Computed values

GGA-PBEsol run on ordered ZnSe0.8Te0.2 (space group I-4m2, no. 119) (remark: without LO-TO splitting) finished: highest Γ-point phonon frequency = 233 cm⁻¹
GGA-PBEsol run on Mg3Sc4Cu (space group P4/mmm) (remark: without LO-TO splitting) finished: highest Γ-point phonon frequency = 263 cm⁻¹
HSEsol run on zinc-blende CuCl (space group F-43m, no. 216) (remark: without LO-TO splitting) finished: highest Γ-point phonon frequency = 170 cm⁻¹ [expt.: highest zone-centre phonon = 173 cm⁻¹ (single crystal, 80 K, Raman)]
GGA-PBEsol run on L12 NbRh3, (111) biaxial strain, ε = -1% (remark: without LO-TO splitting) finished: highest Γ-point phonon frequency = 239 cm⁻¹
GGA-PBEsol run on SrAg4Sb2 (space group R-3m, no. 166) (remark: without LO-TO splitting) finished: highest Γ-point phonon frequency = 151 cm⁻¹
rVV10 run on HfTi2S6 (space group P-31m) (remark: without LO-TO splitting) finished: highest Γ-point phonon frequency = 332 cm⁻¹
GFN1-xTB (tight binding) run on zinc-blende BAs, (110) biaxial strain, ε = +1% (remark: without LO-TO splitting) finished: highest Γ-point phonon frequency = 695 cm⁻¹ [expt.: unstrained BAs (zinc blende, F-43m): highest zone-centre phonon = 698 cm⁻¹ (single crystal, 294 K, Raman spectroscopy)]
r2SCAN+U run on In2CrF6 (space group P-1, no. 2) (remark: without LO-TO splitting) finished: highest Γ-point phonon frequency = 521 cm⁻¹
r²SCAN run on CuPt-ordered Ga0.5Al0.5As (space group R3m, no. 160) (remark: without LO-TO splitting) finished: highest Γ-point phonon frequency = 364 cm⁻¹
rev-vdW-DF2 run on hexagonal BN (remark: without LO-TO splitting) finished: highest Γ-point phonon frequency = 1345 cm⁻¹ [expt.: highest zone-centre phonon = 1365 cm⁻¹ (hexagonal layered (h-BN), powder, Raman spectroscopy)]
r2SCAN+rVV10 run on CuInTeS (space group I2_12_12_1, no. 24) (remark: without LO-TO splitting) finished: highest Γ-point phonon frequency = 281 cm⁻¹
r²SCAN run on CdZn2Te3 (space group P3m1, no. 156) (remark: without LO-TO splitting) finished: highest Γ-point phonon frequency = 194 cm⁻¹
r2SCAN+D3(BJ) run on ZrSn2Se4Te2 (space group P3m1, no. 156), +1.5% biaxial strain parallel to (0001), zero out-of-plane strain (remark: without LO-TO splitting) finished: highest Γ-point phonon frequency = 240 cm⁻¹
r²SCAN run on ZrNi2Si2 (space group I4/mmm, no. 139) (remark: without LO-TO splitting) finished: highest Γ-point phonon frequency = 493 cm⁻¹
r2SCAN+rVV10 run on Zr(H2PO4)(PO4)·2H2O (space group P2_1, no. 4) (remark: without LO-TO splitting) finished: highest Γ-point phonon frequency = 3612 cm⁻¹
r2SCAN+rVV10 run on CsMnAs (space group P4/nmm, no. 129) (remark: without LO-TO splitting) finished: highest Γ-point phonon frequency = 224 cm⁻¹
BEEF-vdW run on In2CN2O2 (space group P63/mmc) (remark: without LO-TO splitting) finished: highest Γ-point phonon frequency = 2187 cm⁻¹
rev-vdW-DF2 run on KGaSnS4 (space group I-4) (remark: without LO-TO splitting) finished: highest Γ-point phonon frequency = 341 cm⁻¹
r2SCAN+rVV10 run on C6H8MnO4S2 (space group P2_12_12, no. 18) (remark: without LO-TO splitting) finished: highest Γ-point phonon frequency = 3093 cm⁻¹
r²SCAN run on ordered In0.5Al0.5Bi (space group Pmmn, no. 59), with the lattice vectors of InAlSb2 (remark: without LO-TO splitting) finished: highest Γ-point phonon frequency = 241 cm⁻¹
r²SCAN run on cubic SrZrO3 (space group Pm-3m) (remark: has imaginary modes; without LO-TO splitting) finished: highest Γ-point phonon frequency = 565 cm⁻¹
rev-vdW-DF2 run on Ge3PbC4 (space group P-6m2, no. 187) (remark: without LO-TO splitting) finished: highest Γ-point phonon frequency = 852 cm⁻¹
r²SCAN run on CaGa2GeO6 (space group C2/c, no. 15) (remark: has imaginary modes; without LO-TO splitting) finished: highest Γ-point phonon frequency = 833 cm⁻¹
HSEsol run on Tl2Hg4AlBr3Cl6 (space group P-1) (remark: without LO-TO splitting) finished: highest Γ-point phonon frequency = 525 cm⁻¹